formula; symmetry; system; method; cell volume per atom [Å^3/atom]; measured
CoFe3P4O16; Pm; -; r²SCAN+U; 11; -
RbTiBr3; P63/mmc; -; PET-OMat-S (machine-learned potential); 32; -
C7H14N4OS; P-1; -; r²SCAN+rVV10; 9; -
UHIBr; R3m; -; r²SCAN+rVV10; 26; -
GeP2; Pa-3; at 16 GPa; LDA; 15; -
Sn2Pt; Pnnm; -; PBEsol; 23; Sn2Pt (Fm-3m): volume = 22.19 Å³/atom (diffraction)
InZn4Pd5; P4/mmm; -; r2SCAN; 15; -
Bi3Hf2Cu; P-4m2; -; r2SCAN; 24; -
IrRhBiO6; P4_2nm; -; r2SCAN; 12; -
delafossite AgInO2; R-3m; -; r2SCAN; 15; volume = 14.63 Å³/atom (diffraction)
CuAl2-type dichromium boride; -; -; revTPSS; 9; volume = 9.67 Å³/atom (diffraction)
Ni5S5O3; Cm; -; HSEsol; 13; -
AlLaO; P4/nmm; (001) biaxial strain, ε = +2%; PET-OMat-S (machine-learned potential); 23; -
Ga2NiHf6; P-62m; -; SOGGA; 19; -
NiLa2Ba2As4; P2/m; -; r2SCAN; 29; -
Li2CrOBr5; Cm; -; PBEsol; 26; -
Ca2AgO3; C2/m; -; r2SCAN; 13; -
Pb2CaSrO6; Pmc2_1; -; PBEsol; 14; -
PbLi8; I4/mmm; -; r2SCAN; 20; -
Sn4PtIr; P4/mmm; -; r²SCAN+SOC; 22; -
WK2Cl4F2; C2/m; -; r²SCAN+U+rVV10; 22; -
LaGd2Al3Te6; P1; -; MACE-MPA-0 (machine-learned potential); 28; -
Sr3P; R-3m; -; r²SCAN+rVV10; 46; -
Li2ClI; I-42d; -; PBEsol; 25; -